{"compound": "CuKTe", "space_group": "P6_3/mmc", "system": "temperature: 600, doping: 20", "method": "a relaxation time of 10 fs in r²SCAN with spin-orbit coupling", "peak thermoelectric power factor (PF) for electrons at 600 K with a constant relaxation time of 10 fs [μW/(cm K²)]": 41.5, "power factor S²σ at optimal hole doping at 600 K for a relaxation time of 10 fs [μW/(cm K²)]": 20.3}
{"compound": "SnCdTl2Se4", "space_group": "I-42m", "system": "start: r²SCAN", "method": "G0W0@r²SCAN", "minimum direct G0W0 band gap (r2SCAN starting point) [eV]": 1.54, "G₀W₀/r²SCAN gap difference Eg(direct) − Eg(fundamental) [eV]": 0.00, "experiment": "band gap = 1.32 eV (300 K, optical absorption)"}